Simulation summary

hafnon (HfSiO₄) was studied in PBEsol, where its min. optical phonon freq. at Γ (imag. as negative) equals 135.6 cm-1, its average κL at 300 K equals 19.64 W m-1 K-1, its in-plane (⊥ c) lattice thermal conductivity at 300 K equals 18.96 W m-1 K-1, its κph ∥ c at 300 K equals 21.00 W m-1 K-1 and its orientation-averaged phonon thermal conductivity at 300 K for isotopically pure material equals 19.77 W m-1 K-1. In the lab, it shows a thermal conductivity of 11 W/(m K) (polycrystal, 295 K).
Within r²SCAN+rVV10, a film of Xe (111) on CaAl₄O₇ (110) is found to have a work of separation of 0.214 J/m2, a shortest nearest-neighbour distance across the interface of 2.96 Å and an interface dipole potential step ΔV of -0.641 eV.
Within r²SCAN, Ag3Zn7 [C2/m] is found to have a free-carrier plasma energy without interband screening of 8.82 eV, a lowest principal unscreened plasma frequency of 8.47 eV, a lowest bulk plasmon energy of 10.79 eV, a localised surface plasmon Q factor (−ε1/ε2) for 633 nm light of 1.1, an opaque-surface solar absorptance α_sol of 19 % and a visible transmittance T_vis at a film thickness of 10 nm of 19 %.
Within r²SCAN+rVV10 with HSE06 band edges, the WS₂ (0001)/KMgF₃ (100) heterojunction is found to have a ΔEv (WS₂ relative to KMgF₃) of 3.63 eV and a ΔEc (WS₂ relative to KMgF₃) of -4.66 eV.
Ba6Sn3AlIn2 [Cm] was studied in r²SCAN, where its electronic DOS in a window of about ±0.4 eV centered on the Fermi energy equals 0.594 states/eV per atom and its Ba₂SnAl–Ba₂SnIn mixing energy (R3m endmembers as reference) equals 0.363 meV per atom.
TaRhCoCd [I4̄m2, tetragonal] (on the lattice of TaRhCoZn) was studied in BEEF-vdW, where its electronic DOS in a window of about ±0.2 eV centered on the Fermi energy equals 0.400 states/eV per atom, its mean Fermi velocity ⟨vF⟩ equals 4.854 10⁵ m/s and its largest atomic spin magnetic moment equals 0.000 μ_B.
Ta3Al [Cmcm] was studied in PBEsol, where its mean atomic volume equals 17.1 A^3/atom.
A Cu vacancy (VCu) in ordered CuInTe₀.₅S₁.₅ [C2, monoclinic] (in the growth that favours it most) was studied in r²SCAN with HSE06 band edges, where its formation energy (charge 0, Fermi level at VBM) equals 0.82 eV and its formation energy (charge -1, Fermi level at VBM) equals 0.87 eV.
Within r²SCAN, SrZnTi₂O₆ [C2/c, monoclinic] is found to have a vibrational frequency with the highest IR intensity of 571 cm-1, an integrated intensity of the strongest infrared absorption band of 2562 km/mol, a sum of IR intensities of 10013 km/mol and a highest LO frequency of the IR-active modes of 889 cm-1.
Bi2MnPdO6 [R3] was studied in r²SCAN+U, where its mean atomic volume equals 12.9 A^3/atom.
Ni3Zn [I4/mmm] was studied in PBEsol (remark: doubtful: the average over energy may be far from the value at the Fermi level itself, and can even change the other way), where its electronic DOS in a window of about ±0.2 eV centered on the Fermi energy equals 1.211 states/eV per atom.
Within r²SCAN, a (101) surface slab of Hf₃Zn₂In (about 12 Å thick ({301} on the underlying tetragonal axes), with Cu for the outermost Zn) is found to have a work function of 3.99 eV.